Simulation summary

Measurements on unstrained BeTe (F-43m) find a smallest direct gap of 4.1 eV (298 K).
Q: What does DFT (PBEsol) give for BeTe [F-43m, No. 216] (-2% [111] uniaxial strain)?
A: The calculated lowest direct band-gap energy E_dir is 3.375 eV.

In the lab, unstrained MgO (Fm-3m) shows a band gap of 7.8 eV.
Task: estimate the hybrid DFT (HSE06) result for MgO (-1.5% biaxial strain in (001), no Poisson relaxation).
Answer: calculated lowest direct band-gap energy E_dir 6.726 eV

When unstrained NaInO2 (rhombohedral delafossite, R-3m) is measured, the band gap is 3.9 eV (powder, diffuse reflectance spectroscopy).
Q: What does DFT (PBEsol) give for NaInO2 [P6_3/mmc, No. 194] (at the lattice parameters of CuInO2)?
A: The calculated lowest direct band-gap energy E_dir is 1.265 eV.

Experiment gives bulk ZrO2 (monoclinic, P21/c) a smallest direct gap of 5.3 eV (electron energy loss spectroscopy).
Q: What does revPBE give for the (010) facet of m-ZrO2 (7.9-Å-thick slab)?
A: The calculated lowest direct band-gap energy E_dir is 2.109 eV.

Q: What does DFT (PBEsol) give for Na2La2Si3O10 [I4/mmm, No. 139] (-1.6% isotropic strain within the (001) plane)?
A: The calculated lowest direct band-gap energy E_dir is 3.650 eV.

Q: What does DFT (r2SCAN) give for CaC2-I [I4/mmm, No. 139] (under 5 GPa)?
A: The calculated lowest direct band-gap energy E_dir is 2.526 eV.

Q: What does HSE06@PBE give for Sn5MgO6 [P4mm, No. 99] (under 4 GPa)?
A: The calculated lowest direct band-gap energy E_dir is 1.949 eV.

Q: What does DFT (PBEsol) give for InGa5P6 [R3]?
A: The calculated lowest direct band-gap energy E_dir is 1.176 eV.

Q: What does WC give for ordered AlSb0.5P0.5 [P3m1, No. 156]?
A: The calculated lowest direct band-gap energy E_dir is 0.235 eV.

Task: estimate the GW (G0W0@PBE) result for BeZnS2 [P3m1, No. 156].
Answer: calculated lowest direct band-gap energy E_dir 4.608 eV

Task: estimate the HSE06@PBE result for Ca2AsI [R-3m].
Answer: calculated lowest direct band-gap energy E_dir 2.639 eV

In experiments on unstrained SrSe (NaCl structure, Fm-3m), the smallest direct gap is 4.47 eV (2 K, at X).
Q: What does GW (G0W0@PBE) give for rock-salt SrSe (+1.5% isotropic strain within the (001) plane)?
A: The calculated lowest direct band-gap energy E_dir is 4.168 eV.